Experimental results

PdSb2 (pyrite, Pa-3, Z = 4) by measurement -> unit-cell volume 269.5 Å³, or 22.46 Å³ per atom
Bi12GeO20 (cubic, I23, 66 atoms per cell, single crystal) by measurement -> unit-cell volume 1044 Å³, or 15.81 Å³ per atom
ZrSiO4 (I41/amd, 24 atoms per cell, diffraction) by measurement -> unit-cell volume 261.8 Å³, or 10.91 Å³ per atom
InN (wurtzite, P63mc, 4 atoms per cell) by measurement -> unit-cell volume 62.06 Å³, or 15.51 Å³ per atom